{"formula": "bismuth chromium oxide (BiCrO3)", "sg": "R3c, no. 161", "xc": "r2SCAN+U", "largest atomic moment [μB]": 2.40, "magnetisation [T]": 0.00, "lead of parallel spins over the best other order [meV per magnetic atom]": -17, "experiment": "BiCrO3 (C2/c): saturation moment per atom 0.01 μB (in a saturating field, approximate weak net moment of antiferromagnet, below 120 K); BiCrO3 (monoclinic distorted perovskite, C2/c): ordered moment 2.55 μB (powder, for Cr, neutron diffraction)"}
{"formula": "intermetallic MoNi5", "sg": "P-62m, no. 189", "xc": "r2SCAN meta-GGA", "permittivity at 633 nm (ε1)": 4.5, "permittivity at 633 nm (ε2)": 34}
{"formula": "intermetallic LiMgNiZn3", "sg": "P3m1, no. 156", "xc": "HSE06 hybrid DFT", "theoretical band gap [eV]": 0.00}
{"formula": "Ge2S3", "sg": "Pnma, no. 62", "case": "p-type carriers", "xc": "HSE06 + spin-orbit coupling", "highest power factor over relaxation time (300 K) [×10¹⁰ W/(m K² s)]": 7.0, "highest power factor over relaxation time (600 K) [×10¹⁰ W/(m K² s)]": 17, "highest power factor over relaxation time (900 K) [×10¹⁰ W/(m K² s)]": 25}
{"formula": "La4FeSb2S10", "sg": "Pbcm, no. 57", "case": "Mössbauer signal from 121Sb nuclei", "xc": "r2SCAN meta-GGA", "mean isomer shift against InSb [mm/s]": -4.28}
{"formula": "tin vanadium oxide (SnV6O12)", "sg": "R-3, no. 148", "case": "(01-12) surface plane", "xc": "r2SCAN meta-GGA", "surface energy [J/m²]": 1.12}
{"formula": "samarium copper tungsten oxide (SmCuW2O8)", "sg": "P-1, no. 2", "xc": "r2SCAN meta-GGA", "electron density of states mass [m_e]": 6.3, "effective density of conduction states at 300 K [per cm³]": 4e+20, "distance to the next conduction band [eV]": 0.23, "hole mass [m_e]": 4.8, "hole density of states mass [m_e]": 7.1, "effective density of valence states at 300 K [per cm³]": 4.7e+20}
{"formula": "CdZnS2", "sg": "P-4m2", "case": "neutral Zn vacancy, Zn-rich", "xc": "r2SCAN meta-GGA", "formation energy [eV]": 4.52}
{"formula": "BaMg3(CO3)4", "sg": "R32, no. 155", "case": "H in an interstitial position, optimal growth conditions for forming the defect", "xc": "r2SCAN with HSE06 band edges", "formation energy with Fermi level at valence band top (charge +1) [eV]": -1.71, "formation energy with Fermi level at valence band top (charge -1) [eV]": 5.47}
{"formula": "Sc2AgAu4Al", "sg": "R-3m", "xc": "r2SCAN meta-GGA", "plasma frequency [eV]": 5.18, "rms Fermi velocity [×10⁵ m/s]": 6.30, "resistivity times mean free path [×10⁻¹⁶ Ω m²]": 12.5, "lowest plasma frequency [eV]": 5.06, "highest plasma frequency [eV]": 5.40, "resistivity times mean free path along best axis [×10⁻¹⁶ Ω m²]": 12.1}
{"formula": "stannite CuZn2InS4", "xc": "the study of doping limits (r2SCAN, against HSE06's band edges)", "n-type doping limit below the conduction-band bottom [eV]": 0.434, "p-type doping limit above the valence-band top [eV]": 0.43}
{"formula": "SrPd2GeSi", "sg": "P4/nmm, no. 129", "xc": "r2SCAN meta-GGA", "states at the Fermi level per eV per atom of its element (Sr 4d)": 0.42, "states at the Fermi level per eV per atom of its element (Pd 4d)": 0.27, "states at the Fermi level per eV per atom of its element (Ge 4s)": 0.061, "states at the Fermi level per eV per atom of its element (Ge 4p)": 0.47, "states at the Fermi level per eV per atom of its element (Si 3p)": 0.59}
{"formula": "ordered In0.5Al0.5P", "sg": "P-4m2, no. 115", "case": "interstitial P", "xc": "r2SCAN with HSE06 band edges", "unpaired electrons (charge +1)": 0.00, "unpaired electrons (charge 0)": 1, "unpaired electrons (charge -1)": 0.00}
{"formula": "intermetallic MgPdZn", "sg": "Cmcm, no. 63", "xc": "r2SCAN meta-GGA", "quadrupole coupling size (Pd) [MHz]": 66.2, "highest NQR line (Pd) [MHz]": 19.1, "field gradient Vzz (Zn) [×10²¹ V/m²]": -2.71, "field gradient's asymmetry (Zn)": 0.23, "quadrupole coupling size (Zn) [MHz]": 7.99, "highest NQR line (Zn) [MHz]": 2.37}
{"formula": "Sc4Pt4Sb3Te", "sg": "P-43m, no. 215", "xc": "r2SCAN meta-GGA", "density [g/cm³]": 9.29, "energy above competing phases [meV/atom]": 100, "cohesive energy [eV/atom]": 5.27, "states at Fermi level [per eV per atom]": 0.52}
{"formula": "indium aluminum oxide (InAlO3)", "sg": "P63/mmc, no. 194", "case": "Cu in an interstitial position", "xc": "r2SCAN, against HSE06's band edges", "remark": "with a trapped carrier that spread in a larger cell", "defect's donor level, below the conduction-band bottom [eV]": 0.07}
{"formula": "intermetallic PdPtBi4", "sg": "P21/c, no. 14", "xc": "r2SCAN+rVV10", "unscreened plasma energy of free electrons [eV]": 3.52, "least unscreened plasma energy over polarisations [eV]": 3.46, "lowest plasmon [eV]": 14.30, "plasmonic quality −ε1/ε2 at 633 nm": 0.27, "sunlight absorbed by an opaque piece [%]": 33, "daylight through a 10 nm film [%]": 14}
{"formula": "CaMgPd2In4", "sg": "Amm2", "xc": "r2SCAN meta-GGA", "mean Bader charge (Ca) [e]": 1.38, "mean Bader charge (Mg) [e]": 1.51, "mean Bader charge (Pd) [e]": -1.29, "mean Bader charge (In) [e]": -0.08}
{"formula": "CaMnGe2", "sg": "P21/m", "xc": "r2SCAN meta-GGA", "resistivity times mean free path along worst axis [×10⁻¹⁶ Ω m²]": 93.3}
{"formula": "La2SiO5", "sg": "P21/c", "xc": "r2SCAN meta-GGA", "energy of a vacancy of O in a face [eV]": 5.92}
{"formula": "CaAlO(BO3)", "sg": "Ccc2, no. 37", "xc": "r2SCAN meta-GGA", "vibrational free energy (50 K) [meV/atom]": 96, "vibrational free energy (100 K) [meV/atom]": 95, "vibrational free energy (200 K) [meV/atom]": 88, "vibrational free energy (298 K) [meV/atom]": 75, "vibrational free energy (600 K) [meV/atom]": 5, "vibrational free energy (1000 K) [meV/atom]": -139}
{"formula": "C28H24N8O10Zn", "sg": "P-1, no. 2", "xc": "HSE06 hybrid DFT", "theoretical band gap [eV]": 2.94}
{"formula": "SrAlO(BO3)", "sg": "Pccn", "case": "at 600 K", "xc": "r2SCAN meta-GGA", "lattice thermal conductivity within one 100 nm grain (a) [W/(m K)]": 1.2, "lattice thermal conductivity within one 100 nm grain (b) [W/(m K)]": 0.86, "lattice thermal conductivity within one 100 nm grain (c) [W/(m K)]": 1.7}
{"formula": "intermetallic LaNb2Os2", "sg": "I4/mmm, no. 139", "xc": "r2SCAN meta-GGA", "nearest neighbours (Os–Os) [Å]": 2.60, "nearest neighbours (Nb–Os) [Å]": 2.61, "nearest neighbours (La–Os) [Å]": 3.40}
{"formula": "potassium copper hafnium selenide (KCuHfSe3)", "sg": "P21/m, no. 11", "xc": "r2SCAN meta-GGA", "density [g/cm³]": 5.68, "energy above competing phases [meV/atom]": 43, "cohesive energy [eV/atom]": 4.37}
{"formula": "tantalum selenide (TaSe)", "sg": "R-3m, no. 166", "xc": "r2SCAN+rVV10", "states at Fermi level with spin-orbit coupling [per eV per atom]": 0.36}
{"formula": "Zn(0001) on HfO2(−111) (baddeleyite structure)", "xc": "r2SCAN+rVV10", "spacing [Å]": 2.25}
{"formula": "Fr2(OH)Br", "sg": "P21/m, no. 11", "xc": "r2SCAN meta-GGA", "r2SCAN gap without the coupling [eV]": 3.51}
{"formula": "UCr2", "sg": "Fd-3m", "xc": "PET-OMat-S (machine-learned potential)", "volume [Å³ per atom]": 15.0}
{"formula": "cesium cadmium arsenide (CsCdAs)", "sg": "P63/mmc, no. 194", "xc": "r2SCAN+rVV10 with independent particles and HSE06's gap", "spread of the onset of absorption between polarisations [eV]": 1.38, "electronic permittivity by independent particles": 10.22, "limiting solar efficiency of a film 500 nm thick [%]": 16.8, "absorption coefficient at 589 nm [per μm]": 16.62}
{"formula": "NbO(AsO4)", "sg": "P4/n, no. 85", "xc": "r2SCAN meta-GGA", "isochoric specific heat at 298 K [J/(g K)]": 0.502}
{"formula": "junction between ZnO and Zn0.625Mg0.375O (substrate: Al0.5Ga0.5N(10−10))", "xc": "HSE06 + spin-orbit coupling", "remark": "this method failed a lab check: barrier for holes", "hole barrier from the first layer into the second [eV]": 0.400}